When CsYIn2Br6 in R3 is calculated with PET-OMat-S (machine-learned potential), the lowest zone-center optical phonon frequency (negative if imaginary) is 25.73 cm^-1. When In₄KI₅ in I4/m is calculated with r2SCAN+rVV10, the energy above the convex hull is 53 meV atom⁻¹, the crystal binding energy relative to isolated atoms is 2.58 eV atom⁻¹, the theoretical density is 4.55 g/cm3 and the ΔHf (incl. SOC) is -0.687 eV atom⁻¹. When AlIr₂Sc in Fm-3m is calculated with DFT-r2SCAN, the absorption cross section per unit volume of a small sphere in water from 400 to 700 nm is 17 μm²/μm³ and the absorption cross section per unit volume of a small sphere in water from 700 to 1350 nm is 3.3 μm²/μm³. When Al₃Ag₂Sc in P6/mmm (lattice parameters set to ScCu₂Al₃ values) is calculated with DFT-HSE06, the lowest zone-center optical phonon frequency (negative if imaginary) is -72.24 cm^-1. When hole-type charge carriers in AgLi₂Ge in R-3m is calculated with HSE06 with spin–orbit coupling, the Seebeck coefficient α for a doping density of 1e+18/cm³ at 900 K is 9 μV/K, the Seebeck coefficient α for a doping density of 1e+19/cm³ at 900 K is 9 μV/K, the Seebeck coefficient α for a doping density of 1e+20/cm³ at 900 K is 9 μV/K and the Seebeck coefficient α for a doping density of 1e+21/cm³ at 900 K is 8 μV/K. We ran DFT-HSE06 on Ta on the La site in a-La–Si–O (18.2 at.% La, 18.2 at.% Si and 63.6 at.% O) (remark: this method failed its lab check; a learned potential made the glass) and found that its SD of the (+2/+1) level above EV over sites is 0.48 eV, its SD of the (+1/0) level above EV over sites is 0.56 eV, its SD of the (0/-1) level above EV over sites is 0.22 eV, its SD of the (+2/0) level above EV over sites is 0.45 eV and its SD of the (+1/-1) level above EV over sites is 0.25 eV. We ran r2SCAN with spin–orbit coupling on hole-type charge carriers in calcium peroxide in C2/c and found that its maximum S²σ/τ at room temperature is 6.0 ×10¹⁰ W/(m K² s), its maximum S²σ/τ at 600 K is 18 ×10¹⁰ W/(m K² s) and its maximum S²σ/τ at 900 K is 32 ×10¹⁰ W/(m K² s). We ran r2SCAN+rVV10 on InSb(111)A covered by cubic ZrO₂(111) and found that its work of separation is 0.36 J/m2 and its smallest cross-interface atomic separation is 2.69 Å. We ran r2SCAN+rVV10 on NpFrSe₂ in P6₃/mmc and found that its energy above the convex hull is 0.0 meV atom⁻¹, its theoretical density is 7.39 g/cm3 and its ΔHf (incl. SOC) is -1.712 eV atom⁻¹. When Te on a lattice site in diamond (carbon) is calculated with r2SCAN with HSE06 band edges, the PL FWHM (300 K, hole capture, initial charge +1) is 0.54 eV. We ran DFT-r2SCAN on In₂TlMg₃La₃ in P-62m and found that its product of resistivity and electron mean free path along the least favourable axis is 261 ×10⁻¹⁶ Ω m². When ordered Mg₀.₅Cd₀.₅O in R-3m ((0001)-plane biaxial strain: +1%) is calculated with DFT (LDA), the calculated energy band gap is 1.5 eV. We ran DFT-r2SCAN on Sn₂GaRh₄Y in R-3m (remark: metallic, and in good metals electrons carry most of the heat) and found that its Pugh ratio (K/G) is 3.75, its longitudinal sound velocity is 4.27 km s⁻¹, its transverse sound velocity is 1.90 km s⁻¹, its average speed of sound is 2.14 km s⁻¹, its Debye temperature θD is 247 K and its minimum lattice thermal conductivity is 0.68 W/m·K. We ran r2SCAN with spin–orbit coupling on electrons in the conduction band of AlZn₂CuS₄ in I-42m and found that its Seebeck coefficient α for a doping density of 1e+18/cm³ at 900 K is -450 μV/K, its Seebeck coefficient α for a doping density of 1e+19/cm³ at 900 K is -257 μV/K and its Seebeck coefficient α for a doping density of 1e+20/cm³ at 900 K is -109 μV/K. We ran revPBE on Co3O4 in Fd-3m and found that its G (polycrystalline average) is 81.6 GPa, its isotropic Young's modulus is 215 GPa, its Poisson's ratio (polycrystalline average) is 0.314, its elastic tensor component C11 is 283 GPa, its elastic tensor component C12 is 147 GPa and its elastic tensor component C13 is 147 GPa. In experiments on it, the shear modulus is 83.7 GPa (polycrystal, 295 K, resonant ultrasound spectroscopy), the Young's modulus is 219 GPa (polycrystal, 295 K, resonant ultrasound spectroscopy) and the Poisson's ratio is 0.308 (polycrystal, 295 K, resonant ultrasound spectroscopy). We ran r2SCAN+rVV10 on TiN(100) covered by CrSb(0001), coincidence cell 2 and found that its work of separation is 1.57 J/m2, its smallest cross-interface atomic separation is 2.06 Å and its V_CPD is 0.650 eV. We ran r2SCAN+rVV10 on NpSrBa₂S₆ in P2₁/c and found that its average Bader volume of Ba is 27.6 Å3, its average Bader volume of Sr is 18.1 Å3, its average Bader volume of Np is 17.0 Å3 and its average Bader volume of S is 32.2 Å3. When InPt₂La in Amm2 is calculated with DFT-r2SCAN, the main component Vzz of the EFG tensor at La is -2.68 ×10²¹ V/m², the ηQ(La) is 0.82, the absolute value of the nuclear quadrupole coupling constant of lanthanum is 13.3 MHz, the position of the highest-frequency peak in the lanthanum NQR spectrum is 2.65 MHz, the main component Vzz of the EFG tensor at In is -6.61 ×10²¹ V/m² and the ηQ(In) is 0.99. When Li2TlCoO4 in I-42m is calculated with r2SCAN+U, the magnetisation μ0M is 0.50 T. We ran DFT-r2SCAN on calcium hydrogen difluoride in Fddd (300 K) and found that its upper cut-off frequency enclosing 50% of the integrated spectral thermal conductivity κ(ω) is 84 cm^-1 and its upper cut-off frequency enclosing 90% of the integrated spectral thermal conductivity κ(ω) is 228 cm^-1. We ran DFT-r2SCAN on Ti2V2In in I4/mmm and found that its average Bader volume of Ti is 13.6 Å3, its average Bader volume of V is 15.9 Å3 and its average Bader volume of In is 25.0 Å3. When WLi₃N₃ in R3m is calculated with DFT-r2SCAN, the modulus of rigidity (G) is 72 GPa and the modulus of elasticity in tension is 181 GPa. We ran DFT-r2SCAN on PdFr₂Cl₆ in Fm-3m and found that its average total dielectric constant (electronic + ionic) is 5.0, its mean polar phonon frequency is 13 meV and its average phonon energy ⟨ħω⟩ is 19 meV. When Y6GeSi2Se3 in C2/m is calculated with DFT-r2SCAN, the Y-4d N(EF) per eV per Y atom is 0.16, the Ge-4s N(EF) per eV per Ge atom is 0.00, the Ge-4p N(EF) per eV per Ge atom is 0.20, the Si-3p N(EF) per eV per Si atom is 0.18 and the Se-4p N(EF) per eV per Se atom is 0.043. We ran r2SCAN+rVV10 on a-Zn₀.₇₁Hf₀.₂₉O₁.₂₉ (remark: a learned potential made the glass) and found that its density (d) is 6.956 g/cm3, its modulus of elasticity in tension is 105.461 GPa, its mean cation coordination number is 4.709, its mean nearest-neighbour bond distance is 2.024 Å and its formation energy is -2.340 eV atom⁻¹. We ran vdW-DF2 on Bi₆In₃SbAs₂ in C2/m and found that its E_f is 0.1 eV atom⁻¹. We ran DFT-r2SCAN on Rb₂GeSi₃O₉ in P6₃/m and found that its centre wavenumber of the strongest Raman band is 501 cm^-1, its percent area of the most intense Raman band is 37, its absolute Raman efficiency of the dominant peak is 33 ×10⁻⁹ per cm per sr, its Raman scattering efficiency dS/dΩ summed over all modes is 91 ×10⁻⁹ per cm per sr and its mean ε∞ is 2.73. When Pt₄FeMg₃ in P4/mmm is calculated with DFT-r2SCAN, the plasma frequency is 5.20 eV, the rms electron group velocity at EF is 7.38 ×10⁵ m/s, the ρλ is 15.1 ×10⁻¹⁶ Ω m², the minimum plasma frequency is 3.90 eV, the max. plasma freq. is 5.74 eV and the ρ × λ (best axis) is 12.9 ×10⁻¹⁶ Ω m². When C₁₀H₇ClO in Pna2₁ is calculated with r2SCAN+rVV10, the energy above the convex hull is 195 meV atom⁻¹, the crystal binding energy relative to isolated atoms is 5.26 eV atom⁻¹ and the theoretical density is 1.56 g/cm3. When Sc2HfN3 in P4/nmm is calculated with LAK, the E_f is -2.0 eV atom⁻¹. We ran DFT-r2SCAN on Ir₅Sc₆Ge in Immm and found that its hyperbolic bandwidth is 0.00 eV and its mean imaginary dielectric constant ε₂ due to interband transitions at wavelengths of 800 to 2500 nm is 64. We ran DFT-r2SCAN on ZnCu₂GeTe₂Se₂ in Fmm2 and found that its E_f is -0.3 eV atom⁻¹.